Q: What does Eliashberg theory (on r²SCAN's linear response, with PBEsol's spin-orbit correction) give for Ta₂GeC (P6₃/mmc)?
A: The Sommerfeld coefficient γ in r2SCAN, with any correction for spin-orbit coupling is 3.59 mJ/(mol K²), the superconducting temperature by anisotropic Eliashberg theory in r2SCAN, with any correction for spin-orbit coupling is 0.3 K, the electron-phonon coupling λ is 0.38, the superconducting temperature by isotropic Eliashberg theory is 0.2 K, the London penetration depth without defects in r2SCAN, with any correction for spin-orbit coupling is 52 nm and the coherence length without defects in r2SCAN, with any correction for spin-orbit coupling is 2737 nm.

Task: estimate the PET-OMat-S (machine-learned potential) result for the point defect P_As in KRb₂As (P6₃/mmc) (1-in-8 replacement).
Answer: substitution energy 0.44 eV

Task: estimate the r2SCAN meta-GGA result for GaDy (Cmcm).
Answer: interband ε2 (3 eV) 10 and interband ε2 (5 eV) 12

Task: estimate the r2SCAN meta-GGA result for Ba₃NF₃ (P2₁/m).
Answer: density 5.02 g/cm³, energy above competing phases 41 meV/atom and cohesive energy 4.79 eV/atom

Q: What does HSE06 hybrid DFT give for sulfur diffusing interstitially in ordered zinc-blende SiGe (neutral) (remark: The program warned of excitonic_instability at the lowest form or on the highest hop, so an electronic state may not be the lowest; At the highest saddle the closed shell isn't the lowest electronic state)?
A: The migration barrier (in all three dimensions) is 1.82 eV.

Task: estimate the r2SCAN meta-GGA result for EuSe₂O₅ (P1̄).
Answer: nearest neighbours (Se–O) 1.66 Å and nearest neighbours (Eu–O) 2.38 Å

Q: What does r2SCAN meta-GGA give for NiPtCo₆ (C2/m) (under uniaxial strain of +2.4% in the [100] direction)?
A: The net magnetic moment is 1.54 μB per atom.

Task: estimate the r²SCAN+U result for V₃Ca₂O₈ (C2/m).
Answer: rms displacement at 298 K (O, a) 0.081 Å, rms displacement at 298 K (O, b) 0.084 Å and rms displacement at 298 K (O, c) 0.081 Å

Task: estimate the r²SCAN+rVV10 result for MnCa₄Se₅ (I4̄) (remark: without LO-TO splitting).
Answer: highest zone-center phonon frequency 223 cm⁻¹

Q: What does HSE06 hybrid DFT give for Pb4CdS3Se2 (I4mm) (+0.75% biaxial strain in the (110) plane)?
A: The calculated smallest direct gap is 1.131 eV, the energy relative to the unstrained cell is 0.996 meV/atom and the mean in-plane stress, positive in tension is 0.794 GPa.

Task: estimate the PET-OMAD-S (machine-learned potential) result for Sc₂Te₃ (C2/c).
Answer: volume 28.6 Å³ per atom
Experiment gives Sc2Te3 (Fddd) a volume of 29.41 Å³/atom (298 K, diffraction).

Task: estimate the r²SCAN+rVV10 with HSE06 band edges result for the point defect V_Te in rhombohedral Sb₂Te₃ (growth environment most conducive to this defect, lattice site 6c (0, 0, 0.21)) (remark: further charges may be stable).
Answer: formation energy with Fermi level at valence band top (charge +2) 1.01 eV and formation energy with Fermi level at valence band top (charge 0) 1.22 eV

Task: estimate the r²SCAN with independent particles and HSE06's gap, at 589 nm result for In₂O₃ (Pbcn).
Answer: birefringence at 589 nm, if that lies below the direct gap 0.014 and refractive index at 589 nm, if that lies below the direct gap 2.13

Task: estimate the r2SCAN meta-GGA result for Pt₂Pd₃Fe₂ (C2/m).
Answer: bulk modulus 196 GPa

Task: estimate the r²SCAN+rVV10 result for K₉O₂Br₃F (P3̄m1).
Answer: reflectance (450 nm) 5 %, reflectance (550 nm) 2 %, reflectance (633 nm) 0.0 % and reflectance (650 nm) 0.0 %

Q: What does r2SCAN meta-GGA give for RhRu₃Hf₄ (Pmmm)?
A: The colour CIELAB (L*) is 73, the colour CIELAB (a*) is 2, the colour CIELAB (b*) is 3 and the colour CIELAB (C*) is 4.

Task: estimate the r2SCAN meta-GGA result for Y2P (Pnma).
Answer: electrons per atom (filled shells, Y 4d) 2.1, band centre from the Fermi level (filled shells, Y 4d) -1.76 eV, electrons per atom (filled shells, P 3p) 3.9 and band centre from the Fermi level (filled shells, P 3p) -3.24 eV

Task: estimate the r²SCAN+rVV10 result for CsY2Te3 (P-3m1).
Answer: bulk modulus 39 GPa

Task: estimate the HSE06 hybrid DFT result for SnK₂RbSb₃ (Cm).
Answer: calculated band gap 0.17 eV

Q: What does r2SCAN meta-GGA give for Ti₄GaSe₈ (R3̄m)?
A: The field gradient Vzz (Ga) is -0.73 ×10²¹ V/m², the field gradient's asymmetry (Ga) is 0.00, the quadrupole coupling size (Ga) is 3.02 MHz and the highest NQR line (Ga) is 1.51 MHz.

Task: estimate the r²SCAN + SOC result for PbCu₄P₁₀ (R3m).
Answer: valence spin splitting 0.00 meV, conduction spin splitting 6 meV and conduction spin splitting coefficient α 0.32 eV Å

Q: What does r2SCAN meta-GGA give for In₃Mg₃Y₂ (Pmmm)?
A: The shear modulus is 37.7 GPa, the Young's modulus is 92.1 GPa, the Poisson ratio is 0.22, the density is 5.12 g/cm³, the hydrostatic bulk modulus is 54.9 GPa and the universal anisotropy index is 0.70.

Q: What does r2SCAN meta-GGA give for Au₃Pt₂Ca₈ (Cmmm)?
A: The plasma frequency is 2.62 eV, the rms Fermi velocity is 3.55 ×10⁵ m/s, the resistivity times mean free path is 29.2 ×10⁻¹⁶ Ω m², the lowest plasma frequency is 2.59 eV, the highest plasma frequency is 2.66 eV and the resistivity times mean free path along best axis is 26.7 ×10⁻¹⁶ Ω m².

Task: estimate the G0W0+BSE result for NbScSrBaO₆ (Cm) (ε_biax = +1% in the (001) plane).
Answer: binding energy of the lowest direct exciton 0.531 eV and refractive index at 589 nm with excitons 2.230